| Formula | Space group | System | experiment | Method | Volume [Å³/atom] |
|---|---|---|---|---|---|
| Sn₂P₂S₆ | Pc, No. 7 | - | volume 22.86 Å³/atom (diffraction) | LDA | 21 |
| Nb₅Rh₄Pt | P4/mmm, No. 123 | - | - | r2SCAN | 16 |
| Mg₃VNi₄ | R3̄m, No. 166 | uniaxial strain ∥ [112̄0]: -0.8% | - | SevenNet-l3i5 (machine-learned potential) | 14 |
| MgB₉N | R3̄m, No. 166 | - | volume 7.96 Å³/atom (293 K, diffraction) | HSE06 | 8 |
| WRh₆Zn₅ | Cmmm, No. 65 | - | - | r2SCAN | 14 |
| FeCoPd₄Ni₁₀ | C2/m, No. 12 | uniaxial strain ∥ [010]: +1% | - | r2SCAN | 12 |
| Nb₂MoAu₂ | I4/mmm, No. 139 | - | - | r2SCAN-L | 17 |
| MnNbO3 | R-3c | spins alternating (0001) planes | - | r2SCAN | 12 |
| Hf4GaSi3 | Pmm2 | - | - | r2SCAN | 17 |
| LiPu₄F₁₀ | P1̄, No. 2 | - | - | r2SCAN+U | 16 |
| ZrS2I2 | C2/m | - | - | r2SCAN+rVV10 | 32 |
| AuCuIn₂Sn₄ | P3m1, No. 156 | - | - | r2SCAN | 25 |
| RuGa₂Al₆ | P6̄2m, No. 189 | - | - | r2SCAN | 16 |
| Cd₄SnSe₅ | I4/mmm, No. 139 | - | - | PET-OMat-S (machine-learned potential) | 25 |
| cubic MgZrF₆ | - | - | - | HSE06 | 16 |
| NiAgBi2 | P-3m1 | - | - | PET-OMat-S (machine-learned potential) | 23 |